We ran HSE06 on rhombohedral Na₂Mn₃Cl₈ in #166 and found that its high-frequency relative permittivity is 2.76, its index of refraction (n) is 1.66, its n_max − n_min is 0.077, its normal-incidence reflectance below the band gap is 0.062 and its optical polarizability is 27.8 Å³ per formula unit.
We ran TPSS on tetragonal Zr₂Fe in #139 and found that its density of electronic states g(E) within roughly 0.4 eV on either side of the Fermi level is 1.105 states/eV per atom, its DOS spin polarization near EF is -3.67 % and its maximum spin magnetic moment on a single atom is 1.244 μB.
When cubic La₄Os₆O₁₉ in #197 is calculated with r2SCAN, the mean Bader charge on lanthanum atoms is 2.24 e, the mean Bader charge on osmium atoms is 2.05 e and the mean Bader charge on oxygen atoms is -1.12 e.
Experimentally, Rb2Se5 (P212121) has a volume of 32.22 Å³/atom (diffraction). We ran WC on Rb2Se5 in C2/m and found that its volume is 30.5 A^3/atom.
We ran PBEsol on monoclinic Cs₃RbAu₂As₂ in #6 (on the lattice of Cs3RbAu2Sb2) and found that its lowest zone-centre optic mode frequency (negative when imaginary) is 20.62 cm⁻¹.
When orthorhombic Mg₃MoN₃ in #63 is calculated with r2SCAN+U (remark: has imaginary modes; without LO-TO splitting), the highest Γ-point phonon frequency is 825 cm⁻¹.
We ran HSE06 on tetragonal LiZnInP₂ in #115 and found that its enthalpy of formation is -0.50 eV/atom.
We ran r2SCAN+rVV10 on hexagonal MoSe₂(0001)/tetragonal CuInSe₂(101) and found that its work of separation W_sep is 0.223 J/m2, its shortest distance across the interface is 3.41 Å and its interfacial dipole energy is -0.00653 eV.
We ran r2SCAN+rVV10 on monoclinic CsTlPuSe₃ in #11 and found that its energy above hull (E_hull) is 26 meV atom⁻¹, its cohesive energy (E_coh) is 3.82 eV/atom and its ρ is 6.89 g/cm³.
Experimentally, Zr5Si3 (P63/mcm) has a = 7.87, c = 5.547 Å (impurity-stabilised (C, N, B or O)). When Mn5Si3-type Zr5Si3 in P63/mcm is calculated with SCAN, the a is 7.995 Å and the unit-cell edge length c is 5.567 Å.
We ran r2SCAN+U on monoclinic Cr₂(PO₄)(P₂O₇) in #15 and found that its saturation magnetisation μ_0M_s is 0.31 T.
We ran r2SCAN on tetragonal ErNi₂P₂ in #139 and found that its bulk modulus K is 163 GPa.
We ran r2SCAN on Cu2CdSiSeS3 in Cm and found that its modulus of rigidity (G) is 30 GPa and its modulus of elasticity is 79 GPa.
When chalcopyrite CuAlSe₂ is calculated with DD-r2SCANH with spin-orbit coupling, the difference between the lowest direct and fundamental band gaps (E_dir − Eg) in DD-r2SCANH is 0.00 eV.
We ran r2SCAN+rVV10 on monoclinic Rb₂PaI₄Cl₂ in #12 and found that its energy above hull (E_hull) is 10 meV atom⁻¹, its cohesive energy (E_coh) is 3.63 eV/atom, its ρ is 4.57 g/cm³ and its spin-orbit-corrected formation energy per atom is -1.739 eV/atom.
We ran r2SCAN on trigonal Li₃PtGaGe in #156 and found that its ρ is 7.03 g/cm³, its cohesive energy (E_coh) is 3.40 eV/atom and its N(EF) is 0.225 per eV per atom.